tetragonal Sr₂NiIr₃Sn₄ (space group P4̄m2) / r²SCAN / main component V_zz of the EFG tensor at Sr 2.47 ×10²¹ V/m² / asymmetry parameter η of the Sr EFG tensor 0.54 / magnitude of e²qQ/h at the Sr site 18.2 MHz / frequency of the uppermost Sr NQR line 2.96 MHz / main component V_zz of the EFG tensor at Ni 1.37 ×10²¹ V/m² / asymmetry parameter η of the Ni EFG tensor 0.00
triclinic CrV(PO₄)₂ (space group P1) / r²SCAN+U / minimum P–O interatomic distance 1.49 angstrom / minimum V–O interatomic distance 1.91 angstrom / minimum Cr–O interatomic distance 1.92 angstrom
Fd-3m TiW(100) [bcc (100)] on Pnma Ca2Sn(100) / r²SCAN+rVV10 / shortest interfacial contact distance 2.72 angstrom / interface dipole 1.92 eV
Pb3SnSe2S2 (space group Pmm2), 1 + 1 superlattice / r²SCAN / average volume per atom 27.9 Å³ per atom
ErPdAsP (space group P4/nmm) / MS1 (remark: doubtful: it includes the strain energy of another functional's geometry) / heat of formation -1.02 eV/atom
Ti3Ni4Si4 (space group Immm) / r²SCAN / theoretical density 5.79 g/cm^3 / crystal binding energy relative to isolated atoms 5.46 eV/atom / N(E_F) 0.164 per eV per atom
rhombohedral yttrium(III) sulfate (Y₂(SO₄)₃) (space group R3̄c), p-type carriers / r²SCAN+SOC (remark: The holes are so heavy that they may hop rather than move in bands, which the calculation assumes) / maximum PF/τ at 300 K 7.2 ×10¹⁰ W/(m K² s) / maximum PF/τ at 600 K 8.3 ×10¹⁰ W/(m K² s) / maximum PF/τ at 900 K 8.1 ×10¹⁰ W/(m K² s)
tetragonal Rb₃Mn₂Br₅Cl₂ (space group I4/mmm) / r²SCAN+U+rVV10 / n-type DOS effective mass 0.48 m0 / effective density of states in the conduction band at 300 K 8.5e+18 cm⁻³ / energy separation to the next conduction band of the same spin 0.11 eV / hole eff. mass 5.9 m0 / hole DOS effective mass 8.5 m0 / effective density of states in the valence band at 300 K 6.2e+20 cm⁻³
Pt8GaAs (space group P4/m), (120) surface / r²SCAN+rVV10 / vacuum work function 5.34 eV
L12 FePt₃ / r²SCAN0 / average volume per atom 14.6 Å³ per atom [experimental value: volume 14.42 Å³/atom (diffraction)]
tetragonal ordered Zr₀.₅Ti₀.₅Fe (space group P4/mmm) / r²SCAN / on-site magnetic moment m_Zr -0.51 Bohr magnetons / on-site magnetic moment m_Ti -1.06 Bohr magnetons / on-site magnetic moment m_Fe 2.00 Bohr magnetons
orthorhombic BaSn₂F₅I (space group Pmma), V_Ba× center, 36-atom cell / r²SCAN / mean outward relaxation of the nearest neighbours around the defect 0.172 angstrom / maximum host-atom displacement 0.393 angstrom